Simulation summary

Rh2CuAl8 (C2/m, monoclinic) / DFT-r2SCAN / NN Al–Al separation: 2.48 Å / minimum Cu–Al interatomic distance: 2.50 Å / minimum Rh–Al interatomic distance: 2.51 Å
In2CrSbO8 (Cmmm, orthorhombic) / r2SCAN+U / number of 5s electrons per indium atom in filled states: 0.5 / mean energy of the filled indium 5s states measured from the valence band edge: -5.32 eV / number of 5p electrons per indium atom in filled states: 0.7 / mean energy of the filled indium 5p states measured from the valence band edge: -3.69 eV / number of 3d electrons per chromium atom in filled states: 3.8 / mean energy of the filled chromium 3d states measured from the valence band edge: -3.53 eV
Gd3RbNa2S6 (C2/m, monoclinic) / DFT-PBEsol / polycrystalline transverse sound velocity: 2.433 km s⁻¹ / Debye temperature from elastic constants: 277.1 K
K2CeAcO4 (P2/m, monoclinic) / r2SCAN+U shifted to the HSE06 gap / direct-transition absorption onset at α = 1 × 10⁴ cm⁻¹: 3.11 eV / calculated absorption onset energy minus bandgap: 0.33 eV / direct-transition absorption onset at α = 10 × 10⁴ cm⁻¹: 6.02 eV / α_direct at λ = 589 nm: 0.00 per μm / ideal solar cell efficiency η (thickness L = 0.5 μm, direct absorption): 3.6 %
Pt2AuZn5 (I4/mmm, tetragonal) / DFT-r2SCAN / energy width ΔE of the hyperbolic window: 0.00 eV / average interband ε₂ between 800 and 2500 nm: 36
EuMg3SiN4 (I41/a) / DFT-r2SCAN / volume: 12.4 Å³ per atom [lab value: volume 12.47 Å³/atom (293 K, diffraction)]
Ca3AlAs3 (Cmce, orthorhombic) / r2SCAN+rVV10 / electron density-of-states effective mass: 0.55 m₀ / conduction band effective density of states N_c at 300 K: 1e+19 cm⁻³ / energy separation to the next conduction band: 0.39 eV / hole effective mass m_h*: 1.1 m₀ / DOS effective mass m*_DOS (holes): 1.5 m₀ / effective density of states for holes at T = 300 K: 4.6e+19 cm⁻³
Ba5Ru2O10 (P63/mmc) / DFT-r2SCAN / largest atomic magnetic moment: 1.43 μB / saturation magnetization: 0.00 T / lowest energy among non-FM spin configurations, referenced to FM: -43 meV per magnetic atom
pseudo-scheelite CsReO4 / DFT-HSE06 / high-frequency dielectric constant: 2.56 / refractive index: 1.60 / birefringence: 0.010 / reflectivity below the band gap: 0.053 / electronic part of the polarisability (α_el): 10.1 Å³ per formula unit
Zr3WFe8 (R3m, rhombohedral) / r2SCAN+SOC / MAE per unit volume: -2.87 MJ/m³ / E_MCA: -0.39 meV per magnetic atom / total spin magnetisation (μ₀M_spin): 1.12 T
La2AgAu3Al4 (P-4m2, tetragonal) / DFT-r2SCAN / calculated energy gap including spin-orbit interaction: 0.00 eV
ZrTaVO6 (P42nm, tetragonal) / r2SCAN+U / minimum Ta–O interatomic distance: 1.99 Å / minimum V–O interatomic distance: 2.03 Å / minimum Zr–O interatomic distance: 2.08 Å
Ag3Po2Cl2 (C2/m, monoclinic) / r2SCAN+rVV10 / ρλ along the worst axis: 53.2 ×10⁻¹⁶ Ω m²
Cs2Na2NpTe4 (C2/m, monoclinic) / r2SCAN+rVV10 / E_hull: 49 meV per atom / cohesive energy per atom: 3.29 eV atom⁻¹ / mass density: 5.11 g/cm³ / energy of formation including the spin-orbit interaction: -1.197 eV atom⁻¹
Ag2HgGeTe3S (Cm, monoclinic), conduction-band electrons / HSE06+SOC / thermoelectric power (TEP) at 900 K with doping of 1e+18 per cubic centimetre: -399 uV/K / thermoelectric power (TEP) at 900 K with doping of 1e+19 per cubic centimetre: -316 uV/K / thermoelectric power (TEP) at 900 K with doping of 1e+20 per cubic centimetre: -172 uV/K
TlCoCl3 (P63/mmc, hexagonal) / r2SCAN+U / electron density-of-states effective mass: 20 m₀ / conduction band effective density of states N_c at 300 K: 2.3e+21 cm⁻³ / energy separation to the next conduction band of the same spin: 0.00 eV / hole effective mass m_h*: 5.6 m₀ / DOS effective mass m*_DOS (holes): 8.8 m₀ / effective density of states for holes at T = 300 K: 6.6e+20 cm⁻³
CoCu7Ga8Al8 (F-43m) / DFT-r2SCAN / calculated electronic band gap: 0.00 eV
SrIn2As2O7 (R32, rhombohedral) / DFT-r2SCAN / effective mass of electrons: 1.20 m₀
TlAuTc2O8 (C2/m) / r2SCAN+rVV10 / volume: 15.8 Å³ per atom
Co2CrS4 (I-42m, tetragonal) / DFT-HSE06 (remark: doubtful) / maximum local spin moment: 2.283 μB
Si2BAs (I-42d, tetragonal) / DFT-r2SCAN / number of 4p electrons per arsenic atom in filled states: 3.6 / mean energy of the filled arsenic 4p states measured from the valence band edge: -4.13 eV
Rb2AsS3 (C2/m, monoclinic) / r2SCAN+rVV10 / volume: 33.4 Å³ per atom
Cu5Cr2O2(PO4)4 (C2) / r2SCAN+U / net magnetization: 0.00 Bohr magnetons per atom
ZrNbO4F (P2221), N substituting for O (next to 1 Nb), 1 in 16 / DFT-PBEsol / total spin magnetic moment of the cell: 1 μB / maximum local spin moment: 0.586 μB
Mg2SiTe2Se2 (Fmm2, orthorhombic) / r2SCAN+D4 / effective mass of electrons: 0.66 m₀
ordered Ga0.2Al0.8P0.8As0.2 (Imm2, orthorhombic) / DFT-HSE06 / volume: 20.9 Å³ per atom
LiTl2Cr3F12 (C2, monoclinic) / DFT-HSE06 / largest magnitude of the magnetisation integrated over one Cr-centred atomic sphere: 2.40 μB
WCoSi (Pnma, orthorhombic) / DFT-r2SCAN / Θ_CW: 30 K
Cs4Ag3F10 (I4/mmm, tetragonal) / DFT-r2SCAN / ω_p: 2.26 eV / Fermi velocity v_F (rms): 4.03 ×10⁵ m/s / product of electrical resistivity ρ and carrier mean free path λ: 39.6 ×10⁻¹⁶ Ω m² / smallest principal plasma frequency: 0.08 eV / plasma frequency along the direction where it is highest: 2.77 eV / ρλ product along the best axis: 26.4 ×10⁻¹⁶ Ω m²
rhombohedral Bi2Te2S(0001)/monoclinic GdNbO4(010) / r2SCAN+rVV10 / separation work: 0.324 J/m² / closest atomic contact across the interface: 3.19 Å / interface dipole: -0.152 eV
PtSeS on Mo0.5W0.5Te2 / r2SCAN+rVV10 / interlayer adhesion energy: 16.1 meV/Å^2 / van der Waals gap: 3.58 Å
2H-WS2, O substituting for S, in the growth that favours it most / r2SCAN+rVV10 with HSE06 band edges / defect formation energy with E_F halfway between the VBM and CBM: 0.46 eV